DFT results

formula, space group, system, theory, result, observed
Sr2Rh4ZnSn3, #115, -, r²SCAN, energy above the convex hull 20 meV atom⁻¹; energy of cohesion 4.30 eV atom⁻¹; DOS at E_F 0.44 per eV per atom; band-structure Sommerfeld coefficient γ_band 10.3 mJ/(mol K²); volumetric mass density 7.83 g/cm3; ΔH_f (incl. SOC) -0.635 eV atom⁻¹, -
Y5Pt2, C2/c, -, r²SCAN, energy above the convex hull 3 meV atom⁻¹; energy of cohesion 5.42 eV atom⁻¹; DOS at E_F 1.08 per eV per atom; band-structure Sommerfeld coefficient γ_band 17.85 mJ/(mol K²); volumetric mass density 7.25 g/cm3; ΔH_f (incl. SOC) -0.853 eV atom⁻¹, -
ZrMnP, #189, -, r²SCAN, energy above the convex hull 30 meV atom⁻¹; energy of cohesion 5.17 eV atom⁻¹; DOS at E_F 0.49 per eV per atom; band-structure Sommerfeld coefficient γ_band 3.48 mJ/(mol K²); volumetric mass density 6.41 g/cm3, -
LaCuSb2, #129, -, r²SCAN, superconducting pairing gap 0.11 meV; relative width of the superconducting gap distribution 120 %; London magnetic penetration depth 51 nm; coherence length ξ 940 nm; electronic specific heat coefficient γ including electron-phonon enhancement 5.5 mJ/(K² mol of formula units); N_↑(E_F) + N_↓(E_F) 0.39 per eV per atom, "Sommerfeld coefficient 4.64 mJ/(mol K²) (by relaxation calorimetry, on a single crystal)"
NbIr2, #12, -, PBEsol+DMFT, Sommerfeld constant 6.804 mJ/(mol K²), -
Zr2Au2In, #127, -, r²SCAN, energy above the convex hull 45 meV atom⁻¹; energy of cohesion 4.70 eV atom⁻¹; DOS at E_F 0.50 per eV per atom; band-structure Sommerfeld coefficient γ_band 5.95 mJ/(mol K²); volumetric mass density 11.14 g/cm3; ΔH_f (incl. SOC) -0.613 eV atom⁻¹, -
Er2RuIn, #123, -, r²SCAN, energy above the convex hull 0.0 meV atom⁻¹; DOS at E_F 0.36 per eV per atom; band-structure Sommerfeld coefficient γ_band 3.36 mJ/(mol K²); volumetric mass density 10.26 g/cm3, -
V3GeH, #131, "double counting: fixed, bands: pbesol, kelvin: 600", PBEsol+DMFT at 600 K with a fixed double counting, "minimum of the magnetic-ion character at the VBM and at the CBM (DMFT, 0 if gapless or if the gap is set by a wide band) 0.00 %; electronic heat capacity coefficient by DMFT 4.5 mJ/(mol K²)", -
PdNi5Te6Se2, #160, under 1.5 GPa pressure, PBEsol+DMFT, Sommerfeld constant 29.58 mJ/(mol K²), -
MgInGaSe4, #82, -, r2SCAN+rVV10, heat capacity at 50 K and constant volume 60.9 J/(mol K); heat capacity at 100 K and constant volume 112.7 J/(mol K); heat capacity at 200 K and constant volume 152.6 J/(mol K); heat capacity at 298 K and constant volume 163.8 J/(mol K); heat capacity at 600 K and constant volume 172.2 J/(mol K); heat capacity at 1000 K and constant volume 173.6 J/(mol K), -
Sr2CdRuO6, #12, -, r²SCAN, energy above the convex hull 21 meV atom⁻¹; energy of cohesion 4.78 eV atom⁻¹; DOS at E_F 0.56 per eV per atom; band-structure Sommerfeld coefficient γ_band 13.2 mJ/(mol K²); volumetric mass density 5.99 g/cm3, -
KEuFeO3, #63, -, r2SCAN+U, energy above the convex hull 153 meV atom⁻¹; DOS at E_F 0.38 per eV per atom; band-structure Sommerfeld coefficient γ_band 5.40 mJ/(mol K²); volumetric mass density 4.58 g/cm3, -
InMoN2, #12, -, "PET-OMat, harmonic, on a structure that the potential relaxed and DFT didn't", "ω_upper/ω_lower of the lowest phonon gap (MLIP, 1 if none) 1.09; vibrational zero-point energy calculated with a machine learning force field 57.5 meV atom⁻¹; S_vib (298 K, MLIP) 104.0 J/(mol K)", -
Mg2IrAg, #123, -, r²SCAN, energy above the convex hull 0.0 meV atom⁻¹; energy of cohesion 3.66 eV atom⁻¹; DOS at E_F 0.28 per eV per atom; band-structure Sommerfeld coefficient γ_band 2.64 mJ/(mol K²); volumetric mass density 8.89 g/cm3; ΔH_f (incl. SOC) -0.296 eV atom⁻¹, -
Ba4NiAgO8, #65, -, PBEsol+DMFT, Sommerfeld constant 3.85 mJ/(mol K²), -
Sc4RhZn, #216, -, r²SCAN, energy above the convex hull 12 meV atom⁻¹; energy of cohesion 4.34 eV atom⁻¹; DOS at E_F 0.95 per eV per atom; band-structure Sommerfeld coefficient γ_band 13.38 mJ/(mol K²); volumetric mass density 4.78 g/cm3, -
Pt2Zn3, #12, -, r²SCAN, energy above the convex hull 62 meV atom⁻¹; energy of cohesion 3.66 eV atom⁻¹; DOS at E_F 0.31 per eV per atom; band-structure Sommerfeld coefficient γ_band 3.60 mJ/(mol K²); volumetric mass density 13.63 g/cm3; ΔH_f (incl. SOC) -0.474 eV atom⁻¹, -
Ca2Mg5As3N2, I4/mmm, -, r²SCAN, energy above the convex hull 55 meV atom⁻¹; energy of cohesion 3.59 eV atom⁻¹; DOS at E_F 0.33 per eV per atom; band-structure Sommerfeld coefficient γ_band 9.2 mJ/(mol K²); volumetric mass density 3.59 g/cm3, -
TiW2Al5, #123, under uniaxial strain of +1% in the [110] direction, PBEsol+DMFT, Sommerfeld constant 11.760 mJ/(mol K²), -
BaPd2Ge2, #63, -, r²SCAN, energy above the convex hull 0.0 meV atom⁻¹; energy of cohesion 4.32 eV atom⁻¹; DOS at E_F 0.28 per eV per atom; band-structure Sommerfeld coefficient γ_band 3.35 mJ/(mol K²); volumetric mass density 7.07 g/cm3, -
BaNb3S6, P63/mcm, -, r²SCAN, energy above the convex hull 0.0 meV atom⁻¹; energy of cohesion 5.52 eV atom⁻¹; DOS at E_F 0.37 per eV per atom; band-structure Sommerfeld coefficient γ_band 8.7 mJ/(mol K²); volumetric mass density 4.29 g/cm3, -
VS2 (vanadium disulfide), #160, under uniaxial strain of -3.6% in the [1-100] direction, PBEsol+DMFT, Sommerfeld constant 10.692 mJ/(mol K²), -
Pt5Al3, Cmmm, -, GGA-PBEsol, frequency of the lowest Γ-point optical mode (negative values denote imaginary frequencies) 45.17 1/cm; orientation-averaged linear thermal expansion coefficient α_L(300 K) 10.20 ppm/K; heat-capacity-weighted average of the mode Grüneisen parameters at 300 K 2.567; isobaric heat capacity C_p at T = 300 K 192.24 J/(mol K); entropy at 298.15 K 279.92 J/(mol K), -
Sc2Cu2Sn, P4/mbm, -, r²SCAN, energy above the convex hull 25 meV atom⁻¹; energy of cohesion 4.29 eV atom⁻¹; DOS at E_F 0.41 per eV per atom; band-structure Sommerfeld coefficient γ_band 4.85 mJ/(mol K²); volumetric mass density 6.25 g/cm3; ΔH_f (incl. SOC) -0.465 eV atom⁻¹, -